Calculated properties

Formula & Symmetry & Case & experiment & Theory & Result \\
\hline
TiVSb & P63/mmc & - & - & r2SCAN & mass density 6.87 g cm⁻³; decomposition energy (negative if stable) 129 meV per atom; cohesive energy of the solid 4.28 eV/atom; N(EF) 0.53 per eV per atom \\
Ir2Sb & Fm-3m & - & - & PBE & elastic Debye temperature θD 258.0 K \\
AgTaTe3 & Cmcm & - & - & r2SCAN & magnetization M 0.00 μ_B/atom \\
Ta3Ge2Si4 & No. 5 & +1% axial strain in the [100] direction & - & PET-OMat-S (machine-learned potential) & energy relative to the unstrained structure 1.400 meV per atom; uniaxial stress σ (positive in tension) 2.803 GPa \\
Rb2Ti2O5 & No. 12 & - & - & r2SCAN+rVV10 & mass density 3.91 g cm⁻³; decomposition energy (negative if stable) -2 meV per atom; cohesive energy of the solid 5.81 eV/atom \\
CuOCl & Pmmn & - & - & HSE06+D3 & magnetization M 0.00 μ_B/atom \\
PtAu2Al6 & No. 139 & - & - & r2SCAN & transparency bandwidth above the lowest plasmon energy 0.00 eV; hyperbolic window width ΔE 0.00 eV; metric chroma (C*) 63; CIELAB lightness 88; colour coordinate a* -3; b* value 63 \\
CdCl2 & No. 166 & +2.4% axial strain in the [11-20] direction & - & PBE+D4 & lowest zone-center optical phonon frequency (negative if imaginary) 124.2 1/cm \\
BiCuS2 & Pnma & - & volume 21.85 Å³/atom (diffraction) & PBE & atomic volume 22.5 Å³ per atom \\
BaW2TeO9 & No. 4 & - & volume 13.97 Å³/atom (293 K, diffraction) & r2SCAN & atomic volume 14.1 Å³ per atom \\
AgGaS2 & No. 122 & at the lattice parameters of AgGaSe2 & - & GLLB-SC & mh* (harmonic average over directions) 0.474 m_0 \\
Cs2OsO4F2 & No. 8 & temperature: 300 & - & Boltzmann equation in PET-MAD, on a structure that the potential relaxed and DFT didn't & MLIP-BTE fraction of phonon thermal conductivity arising from intermode tunneling at 300 K 18 %; relative weight of the four-phonon channel in the scattering of phonons that carry heat, from MLIP-based Boltzmann transport at 300 K 19 %; phonon MFP at 50% of cumulative κL at 300 K from the Boltzmann transport equation with an MLIP 6.5 nm \\